Simulation summary

With HSE, we obtain for GeSe2Zn (space group P3m1, trigonal) a calculated band-gap energy of 1.65 eV. Calculations on AsO3Tl3 (space group R3m, rhombohedral) with HSE yield a calculated band-gap energy of 1.94 eV. With HSE, we obtain for lithium hexafluorosilicate (Li2SiF6) (space group R3, rhombohedral) a calculated band-gap energy of 11.02 eV. With rev-vdW-DF2, we obtain for Si2SbAsTe5 (space group P3m1) (P3m1 order with 40% unlike pairs) a calculated band-gap energy of 0.00 eV. Calculations on As2P2Te (space group P212121, orthorhombic) (NM calculation) with r²SCAN yield a calculated band-gap energy of 1.11 eV. Calculations on Cu6S8SnW (space group P-4m2, tetragonal) with r²SCAN yield a calculated band-gap energy of 0.00 eV. Calculations on LuN2OTa (space group Pnma, orthorhombic) with r²SCAN yield a calculated band-gap energy of 1.58 eV. With HSE06@PBE, we obtain for ordered Cd0.25Zn0.75O (space group P-43m, cubic) (fixed MgZn3O4 cell) a calculated band-gap energy of 2.08 eV. Experimentally, Cd0.25Zn0.75O (alloy, P63mc) has a band gap of 2.46 eV (film, near-band-edge luminescence). With GW (G₀W₀@PBEsol), we obtain for marcasite-type ruthenium diarsenide (space group Pnnm, orthorhombic) a calculated band-gap energy of 0.79 eV. Measurements on it find an optical gap of 0.8 eV (300 K, direct, approximate). With optB88-vdW, we obtain for AgAu3Mg4Sb4 (space group P-43m, cubic) a calculated band-gap energy of 0.00 eV. Calculations on CdS2Sn (space group P-6m2, hexagonal) with HSE yield a calculated band-gap energy of 0.00 eV. Calculations on sodium bismuth sulfide (NaBiS2) (space group R-3m, rhombohedral) with HSE06@PBE yield a calculated band-gap energy of 2.13 eV. When NaBiS2 (alloy, Fm-3m) is measured, the band gap is 1.4 eV (nanostructure, optical absorption). With GGA-PBEsol, we obtain for N2ScY (space group P3m1, trigonal) a calculated band-gap energy of 1.24 eV. With GW (G₀W₀@PBE), we obtain for ordered Ga0.5Al0.5N (space group P3m1, trigonal) a calculated band-gap energy of 3.92 eV. Calculations on portlandite CaH2O2 with PBE+D3(BJ) yield a calculated band-gap energy of 4.31 eV. Calculations on potassium hexafluoroantimonate (KSbF6) (space group Fm-3m, cubic) with GW (G₀W₀@r2SCAN) yield a calculated band-gap energy of 11.52 eV. With DD-RSH-CAM with spin-orbit coupling, we obtain for ordered RbAgSe0.5S0.5 (space group Amm2, orthorhombic) a calculated band-gap energy of 3.64 eV. With r2SCAN+rVV10, we obtain for AlF6KMg (space group Imma, orthorhombic) a calculated band-gap energy of 7.33 eV. Calculations on barium carbonate (BaCO3) (space group R3m, rhombohedral) with HSE06@PBE yield a calculated band-gap energy of 6.50 eV. Calculations on Au2PbPSb (space group Amm2) (+3.6% uniaxial strain along [010]) with GGA-PBE yield a calculated band-gap energy of 0.00 eV. Calculations on beta-strontium bromide (space group Fm-3m, cubic) with LDA yield a calculated band-gap energy of 4.05 eV. Calculations on barium hexafluorogermanate (BaGeF6) (space group R-3m, rhombohedral) with r²SCAN yield a calculated band-gap energy of 6.99 eV. With GGA-PBEsol, we obtain for antifluorite potassium hexabromoosmate a calculated band-gap energy of 0.00 eV. Calculations on GaIn2N3 (space group Immm, orthorhombic) with HSEsol yield a calculated band-gap energy of 1.38 eV. Calculations on HfSb2Se5 (space group P-3m1, trigonal) with r2SCAN+D4 yield a calculated band-gap energy of 0.16 eV. With r²SCAN, we obtain for HfO6TaY (space group Pc, monoclinic) a calculated band-gap energy of 4.31 eV. With r2SCAN+rVV10, we obtain for tantalum carbosulfide (Ta2CS2) (space group R3m, rhombohedral) a calculated band-gap energy of 0.00 eV. Calculations on I6Rb2Si (space group Fm-3m, cubic) (start: r²SCAN) with GW (G₀W₀@r2SCAN) yield a calculated band-gap energy of 1.63 eV. With HSE06@PBE, we obtain for B3 aluminum arsenide ([001]–[110] shear strain: +1.5%) a calculated band-gap energy of 2.08 eV. Experimentally, unstrained AlAs (cubic, F-43m) has a band gap of 2.16 eV (indirect). With PW91, we obtain for KSe2Y (space group R-3m, rhombohedral) a calculated band-gap energy of 1.87 eV. Calculations on Na2Se4SiZn (space group I-4, tetragonal) with HSE yield a calculated band-gap energy of 3.26 eV. With HSE, we obtain for ordered InP0.25As0.75 (space group R3m, rhombohedral) a calculated band-gap energy of 0.58 eV.